DFT results

Compound & Symmetry & System & measured & Method & Remark & Result \\
\hline
monoclinic zirconium trisulfide & No. 11 & - & smallest direct gap 2.57 eV (ZrSe3 type, single crystal, E perpendicular to b, optical absorption) & HSE06@PBE & - & calculated smallest direct gap 2.197 eV \\
orthorhombic lithium indium diselenide & - & - & - & r2SCAN & - & hydrostatic piezoelectric coefficient 0.7 pC/N; least principal strain coefficient in a field along the polar axis -4.0 pC/N; largest piezoelectric shear coefficient 10.2 pC/N; largest coupling of a shear thickness vibration 2.0 % \\
orthorhombic barium cyanamide & No. 58 & - & - & r2SCAN & - & calculated band gap 3.92 eV \\
tetragonal ordered Cd0.5Zn0.5Se & No. 115 & - & - & LDA & - & volume 24.2 Å³/atom \\
tetragonal Ce3Si2 & No. 127 & - & - & r2SCAN & the magnetic order is undecided & net magnetic moment 0.00 μB/atom \\
tetragonal Sr2MnSbO6 & No. 87 & - & - & PBE & - & density 5.78 g/cm³; energy above competing phases 41 meV/atom; cohesive energy 5.01 eV/atom \\
hexagonal ZrRuNb2N4 & No. 187 & - & - & r2SCAN & - & formation energy -0.81 eV/atom \\
3C-silicon carbide & No. 216 & -2% axial strain in the [110] direction & unstrained SiC (3C, F-43m): hole mass 0.45 m_e; unstrained SiC (beta, F-43m): Young's modulus 466 GPa (CVD); unstrained SiC (zinc blende (3C, beta), F-43m): shear modulus 192 GPa (quoted earlier experiment) & PBEsol & - & hole mass (harmonic mean over directions) 0.502 m_e; shear modulus (Hill average) 189.4 GPa; Young's modulus (Hill average) 447.5 GPa; energy relative to the unstrained cell 6.282 meV/atom; uniaxial stress, positive in tension -9.646 GPa \\
cubic Ni6Cd2B & No. 225 & - & - & PBEsol & - & net magnetic moment 0.00 μB/atom \\
monoclinic CsLi2(OH)3 & No. 11 & - & - & r2SCAN & - & volume 11.3 Å³/atom \\
hcp silver & - & +0.5% biaxial strain parallel to (0001) & - & r2SCAN & - & lowest optical phonon at the zone centre (negative if imaginary) 69.45 cm⁻¹ \\
rhombohedral K2Hg(SO3)2 & No. 166 & - & - & r2SCAN & - & calculated least direct gap 3.33 eV \\